Simulation summary

According to r2SCAN+rVV10, CuIBr₃ [P1̄] has an E_above_hull of 70 meV per atom, a cohesive energy of the solid of 2.22 eV atom⁻¹, a crystal density of 4.44 g/cm3 and a SOC-corrected formation energy of -0.214 eV atom⁻¹.

At the r2SCAN with HSE06 band edges level, a vacancy on the Zr sublattice in antiferroelectric PbZrO₃ (growth conditions giving the lowest defect formation energy) (remark: further charges may be stable; The perfect crystal gains by a distortion that a defect or a carrier set off in another calculation, so it is probably unstable at 0 K, and these numbers are for the undistorted form) shows a defect formation energy at the valence band maximum (q = +4) of 3.10 eV, a defect formation energy at the valence band maximum (q = +3) of 3.72 eV, a defect formation energy at the valence band maximum (q = +2) of 4.58 eV, a defect formation energy at the valence band maximum (q = +1) of 5.12 eV, a defect formation energy at the valence band maximum (q = 0) of 5.43 eV and a defect formation energy at the valence band maximum (q = -2) of 6.50 eV.

At the r2SCAN meta-GGA level, PdTi₃Te₆ [R3̄] shows an unscreened free-carrier plasma energy ħω_p of 2.41 eV, a minimum unscreened plasma energy over polarizations of 2.31 eV, a lowest plasmon excitation energy of 17.63 eV, a solar absorptance of an opaque sample of 53 %, a T_lum (film thickness 10 nm) of 34 % and a width of the hyperbolic frequency range of 0.00 eV.

At the r2SCAN meta-GGA level, Sc₅ZrIn₄ [P4/mmm] shows a shear elastic modulus of 41.5 GPa, a Young's modulus of 105 GPa, a Poisson ratio (ν) of 0.26, a crystal density of 5.69 g/cm3, a B of 72.8 GPa and a Ranganathan–Ostoja-Starzewski anisotropy index of 1.1.

At the r2SCAN+U+rVV10 level, RbGd₂CuO₄ [P3̄m1] shows a crystal density of 6.57 g/cm3.

According to r2SCAN meta-GGA, Y₂NiGa₁₀ [I4/mmm] has a formation energy from the elements of -0.42 eV atom⁻¹.

At the r2SCAN meta-GGA level, Ra₂GdNpO₆ [Fm3̄m] shows an electron density-of-states effective mass of 24 m_e, an effective density of states in the conduction band at 300 K of 2.9e+21 per cm³, an energy difference from the first conduction band to the next with the same spin of 0.00 eV, an effective mass (holes) of 6.5 m_e, an effective hole mass for density of states calculations of 5.8 m_e and a 300 K effective density of valence-band states NV of 3.5e+20 per cm³.

At the r2SCAN meta-GGA level, La3Ru4Sn13 [Pm-3n] shows a calculated band-gap energy of 0.00 eV.

According to r2SCAN meta-GGA, ScTiRh₄Al₂ [P4/mmm] has an intraband plasma frequency of 3.63 eV, an rms Fermi velocity ⟨v_F²⟩^(1/2) of 3.93 ×10⁵ m/s, a λ × ρ0 of 15.6 ×10⁻¹⁶ Ω m², a minimum plasma frequency of 3.58 eV, a ħω_p (max) of 3.66 eV and a resistivity × MFP along the best axis of 14.8 ×10⁻¹⁶ Ω m².

According to r2SCAN+U, CaInMo₂O₈ [I4̄] has a magnetic moment of 0.00 μ_B/atom.

At the r2SCAN meta-GGA level, TaMnIrAl [F-43m] shows a specific heat at constant volume at 298 K of 0.198 J/(g K).

At the a hybrid's calculation of manganese's light (HSE06 ΔSCF on r2SCAN+U's structure, scaled to measurement) level, Zn2SiS4 [I-4] shows a Mn²⁺ photoluminescence (PL) energy of 2.03 eV.

According to r2SCAN meta-GGA, K₃Cu₈S₆ [C2/m] has an elastic modulus c46 of 2.8 GPa.

According to r2SCAN meta-GGA, Mg2ZrPt3 [P4/mmm] has an absolute value of the spin moment μS at the Zr site (SOC included) of 0.27 μ_B.

According to r2SCAN meta-GGA, a (100)-oriented β-Na₂CuP₂O₇ surface (terminated by Na over O) has a magnetic moment within the atomic spheres of the uppermost Cu atoms of 0.69 μ_B.

According to GGA-PBEsol, ordered Ti₂Mn₃Ge₀.₅Si₀.₅ [P3̄m1] has a volume per atom of 12.5 A^3/atom.